Q: What conventional cell volume has been measured for K2TaCl6 (Fm-3m, Z = 4, 293 K, diffraction)?
A: 998.1 Å³, or 27.72 Å³ per atom.

Task: give the experimental result for VRu (tetragonal, P4/mmm, Z = 1, about 50 at.% Ru, quenched from 1200 C).
Answer: conventional cell volume 27.07 Å³, or 13.54 Å³ per atom